Calculated properties

Formula  Symmetry  System  Theory  Remark  Result  experiment
C8H12N4  P-1  -  rVV10  -  volume per atom 9.2 Å3/atom  volume = 9.86 Å³/atom (183 K, diffraction)
Sr5As2P6  C2/m  -  HSE06 with spin–orbit coupling  -  intrinsic thermopower along the most conductive direction at 900 K -485 uV/K; intrinsic Seebeck coefficient along the second most conductive axis at 900 K -545 uV/K; zero-doping Seebeck coefficient at 900 K in the third most conductive principal direction -147 uV/K  -
V7Fe6  R-3m  -  r2SCAN with spin–orbit coupling  -  magnetocrystalline anisotropy constant 0.87 MJ/m³; E<sub>MCA</sub> 0.080 meV per magnetic atom; dimensionless magnetic hardness (κ) 1.63; theoretical maximum energy product 83 kJ/m³; spin magnetization μ₀M 0.64 T  -
Ca8As5Se  I-4  neutral Ca vacancy (site 1 of 2), 28-atom cell  r²SCAN  -  N(E) within ~0.4 eV of E<sub>F</sub> 0.448 states/eV per atom  -
SrLu<sub>2</sub>S<sub>4</sub>  Pnma  -  r2SCAN+rVV10  -  volume per atom 23.1 Å3/atom  -
Rb<sub>2</sub>Cu<sub>2</sub>TiS<sub>4</sub>  P4<sub>2</sub>/mcm  Mg replacing Cu  r2SCAN with HSE06 band edges  further charges may be stable  transition level ε(0/+1) measured from the VBM 1.65 eV; transition level ε(0/+1) measured down from the CBM 0.99 eV  -
Ti<sub>8</sub>Hg<sub>4</sub>CN<sub>3</sub>  P-3m1  (10-10) surface  r²SCAN  -  E<sub>surf</sub> 1.68 J/m²  -
Pb<sub>3</sub>SnSTe<sub>3</sub>  R3m  -2% uniaxial deformation along [0001]  PBEsol  without LO-TO splitting  highest optical phonon frequency at Γ 181 1/cm  -
BeO (beryllium oxide)  I4/m  -  HSE06  -  calculated smallest direct gap 8.39 eV; calculated fundamental gap including spin–orbit effects 8.39 eV  BeO (P63mc): band gap = 10.6 eV; BeO (wurtzite, P63mc): band gap = 10.6 eV
Si<sub>0.79</sub>P<sub>0.15</sub>Al<sub>0.06</sub>O<sub>2.045</sub> glass  -  -  r2SCAN+rVV10  a learned potential made the glass; the cells have voids  mass density 2.31 g/cm3  -
chalcopyrite MgSnAs2  I-42d  -  an optimally tuned hybrid (PBE-based)  -  tuned fraction of short-range exact exchange 27.0 %; ⟨r²⟩ − ⟨r⟩² of the Wannier function used for tuning 3.14 Å²  -
Mg3AuGa  C2/m  -  r²SCAN  -  colour parameter L* 89; redness (a*) -3; CIELAB b* 1; metric chroma C*<sub>ab</sub> 3  -
Sn<sub>5</sub>C<sub>3</sub>  I-42m  -  PET-OMat-S+D3(BJ) (machine-learned potential)  without LO-TO splitting  highest optical phonon frequency at Γ 529 1/cm  -
Ba<sub>2</sub>Ti<sub>3</sub>Nb<sub>5</sub>O<sub>12</sub>  P4mm  -  r²SCAN  -  volume per atom 12.7 Å3/atom  -
ScPtAl<sub>4</sub>Ge<sub>2</sub>  R-3m  -  r²SCAN  -  imaginary dielectric function ε<sub>2</sub> (interband only) at 3 eV 13; imaginary dielectric function ε<sub>2</sub> (interband only) at 5 eV 12  -
triclinic CoMoO3(SeO3)·H2O  P-1  -  r2SCAN+U and HSE06  -  highest longitudinal-optic (LO) polar mode frequency 3476 1/cm  -